Compound, Space group, System, measured, Method, V/N [Å³/atom]
rhombohedral O3 Te1, R-3c, -, volume 11.27 Å³/atom (diffraction), OFR2, 12
TaW2SiMo2, I4/mmm, -, -, PET-OMat-S (machine-learned potential), 16
rhombohedral magnesium gallium tin oxide MgGa2SnO6, R3, -, -, r2SCAN meta-GGA, 10
Cd8S6SeTe, R3m, +2% uniaxial strain along [0001], -, DFT (PBEsol), 26
β-KBiSe2, -, -, "volume 30.22 Å³/atom (298 K, diffraction)", r2SCAN meta-GGA, 31
triclinic C2H9N4O5P, P-1, -, -, r²SCAN+rVV10, 9
L12 NbZn3, Pm-3m, -, volume 15.22 Å³/atom (diffraction), mBEEF, 15
C14H8ClCuN4, P2/c, -, -, r²SCAN+rVV10, 10
cubic mercury beryllium telluride Hg3BeTe4, P-43m, -, -, r²SCAN+rVV10, 31
Ti3Bi, P63/mmc, -, -, DFT (PBEsol), 18
B3 BeTe, -, +0.8% biaxial strain in the (111) plane, -, CHGNet 0.3.0+D3(BJ) (machine-learned potential), 22
HfTaN, Pmn21, -, -, DFT (PBEsol), 14